1. CdZnSe₂ (P-4m2, tetragonal): DFT-PBEsol calculated smallest direct gap 0.739 eV [lab value: CdZnSe2 (alloy, F-43m): band gap 2.1 eV (experimental value quoted from Adachi's 2009 compilation)]
2. Hf3Cu4Si2 (P-62m), dilute In solute: DFT-r2SCAN (remark: it replaces Cu) heat of solution at saturation 0.61 eV, change of volume 10.9 Å³ per solute atom
3. CaHN (Pnma): GW (G0W0 from PBE) calculated band gap 3.66 eV
4. Ag₃NiLa₄ (P4/mmm, tetragonal): DFT-r2SCAN states at the Fermi level 0.92 per eV per atom